First-principles data

In2GaN3 (P-3m1), ε_biax = +1% in the (0001) plane
functional: MACE-MPA-0 (machine-learned potential)
remark: without LO-TO splitting
highest zone-center phonon frequency: 510 cm⁻¹

ThZrI8 (I-4)
functional: r²SCAN+rVV10
formation energy: -1.15 eV per atom

In3GaP4 (R3m), +1.5% uniaxial strain along [0001]
functional: GGA-PBEsol
hole mass (harmonic mean over directions): 0.121 m_e
energy relative to the unstrained cell: 1.940 meV/atom
uniaxial stress, positive in tension: 1.773 GPa

BaMg2Sb2 (P-3m1), ε_biax = -1.6% in the (0001) plane
functional: PBE+D3
volume: 31.5 Å³ per atom
measured: unstrained BaMg2Sb2 (P-3m1): volume = 31.92 Å³/atom (diffraction)

CoAl (P4/mmm), on the lattice of TiAl
functional: GGA-PBE
Drude plasma energy (along c): 5.865 eV
resistivity times mean free path, ρλ (mean over directions): 8.218 10⁻¹⁶ Ω m²
resistivity times mean free path, ρλ (in the basal plane): 9.236 10⁻¹⁶ Ω m²
resistivity times mean free path, ρλ (along c): 6.732 10⁻¹⁶ Ω m²

Ge2PoI2 (R3m)
functional: r²SCAN+rVV10
lowest optical vibration at Γ: 22 cm⁻¹
highest vibration at Γ, with the longitudinal shift: 194 cm⁻¹
mean frequency of the polar vibrations: 40 cm⁻¹

ScInO3 (R3c)
functional: LDA
bulk modulus: 185 GPa

ScAlO3 (R3m)
functional: LDA
mean electron effective mass: 1.48 electron masses

Bi2ZnPdO6 (P21/c)
functional: GGA-PBEsol
theoretical band gap: 0.66 eV

C15 LaPt2 (Fd-3m)
functional: GGA-PBE
density of states within about 0.2 eV of the Fermi level: 0.384 states/eV per atom

c-BN, ε_[110] = -1.2%, uniaxial
functional: TPSS
theoretical band gap: 4.34 eV
measured: unstrained BN (zincblende, F-43m): band gap = 6.4 eV (300 K)

ordered Mg0.6Hg0.4 (P4/mbm), wavelength: 250, thickness: 10
functional: GGA-PBE
chroma C*: 3
share of sunlight that a flat surface absorbs: 16 %
share of daylight that a film 10 nm thick passes: 20 %
width of the hyperbolic range of photon energy: 0.00 eV

Li2O (Cmcm)
functional: HSE06
theoretical least direct gap: 5.93 eV

400 °C-annealed InAs with a GaAs content of 47% and zinc doping of 10^16.1 cm⁻³ (growth conditions: 750 °C, anion share 0.2, 10^−1 bar hydrogen)
functional: HSE (33% exact exchange) defect energies with PBEsol corrections in mass action
log10 of the holes per cm³: 16.10

V2AlC MAX phase (P63/mmc), at 9 GPa
functional: GGA-PBEsol
resistivity from phonons at 300 K (in the basal plane): 10.72 μΩ cm
resistivity from phonons at 300 K (along c): 50.21 μΩ cm
electron-phonon coupling constant λ: 0.273
electrons' mean free path at 300 K: 8.719 nm
measured: V2AlC (211 MAX phase, P63/mmc) at ambient pressure: resistivity = 25 μΩ cm (300 K); V2AlC (P63/mmc) at ambient pressure: resistivity = 26 μΩ cm (295 K)

LiMnPd2O6 (C2/m)
functional: r²SCAN+U
theoretical band gap: 0.00 eV

GdRh2GeSi (P4/nmm)
functional: r²SCAN
density: 9.07 g/cm³
energy above competing phases: 5 meV/atom
cohesive energy: 5.75 eV/atom
states at Fermi level: 0.29 per eV per atom

Mn7Cl12 (P-3m1)
functional: r²SCAN+U+rVV10
volume: 22.6 Å³ per atom

KNaTeS2 (Cmc21)
functional: r²SCAN, of the electrons alone, at long wavelengths
birefringence: 0.939
refractive index: 2.555

GdPtSb (F-43m)
functional: r²SCAN
formation energy: -1.30 eV per atom

hcp Cd (P63/mmc)
functional: r²SCAN
net magnetic moment: 0.00 μB per atom

RhIrAgCu (P3m1)
functional: r²SCAN
theoretical band gap: 0.00 eV

Cd6SSe5 (R3)
functional: GGA-PBEsol
bulk modulus: 53 GPa

AgScSe2 (R3m)
functional: HSE06
theoretical least direct gap: 2.41 eV